Zn₂ScO₂(PO₄) (C2/c, No. 15) / r²SCAN / volume: 12 Å³/atom
YbP (Fm-3m) / PBE0 / volume: 22 Å³/atom; vs experimental value: volume 21.39 Å³/atom (diffraction)
Ca-Pd-Pt-Zn compound Ca₄Pd₃PtZn₂ (C2, No. 5) / PBEsol / volume: 21 Å³/atom
BeGeAs₂ (I4̄2d, No. 122) / HSE06+D3 / volume: 19 Å³/atom
strontium nickel oxide (Sr₁₈Ni₆O₂₉) (Pmmm, No. 47) / r²SCAN / volume: 14 Å³/atom
Y-Pd-In compound Y₅Pd₂In₄ (Pbam, No. 55) / r²SCAN / volume: 24 Å³/atom
Cr₂P₂O₇ (C2/m, No. 12) / r²SCAN (remark: not the ground state) / volume: 12 Å³/atom; vs experimental value: Cr2P2O7 (C2/c): volume 11.83 Å³/atom (140 K, diffraction)
barium copper manganese telluride (BaCuMnTe₃) (Cmcm, No. 63) / r²SCAN+rVV10 / volume: 28 Å³/atom
Sc-Hf-Ag compound Sc₄HfAg₃ (P4/mmm, No. 123) / r²SCAN / volume: 21 Å³/atom
magnesium gold boride (MgAuB₄) (P6/mmm, No. 191), 1:1 superlattice / TM / volume: 10 Å³/atom
C3H8N2S2 (P21/c) / r²SCAN+rVV10 / volume: 10 Å³/atom; vs experimental value: volume 10.41 Å³/atom (293 K, diffraction)
hafnium zirconium boride (HfZrB₄) (P6/mmm, No. 191), 2:2 superlattice / PET-OMat-S (machine-learned potential) / volume: 10 Å³/atom
LiCo2IO6 (R3) / SevenNet-0 (machine-learned potential) (remark: doubtful: it relaxed to a cell whose proportions differ from the given one's by over 8%) / volume: 11 Å³/atom
Zr4Te3SeH4I4 (R3m) / r²SCAN+rVV10 / volume: 23 Å³/atom
Zr-Au-Cu compound ZrAuCu₄ (F4̄3m, No. 216), +0.8% equibiaxial strain in (111) / EAM (force field) / volume: 14 Å³/atom
Ta-Rh-Sn compound Ta₄RhSn (I422, No. 97) / PET-OMAD-S (machine-learned potential) / volume: 18 Å³/atom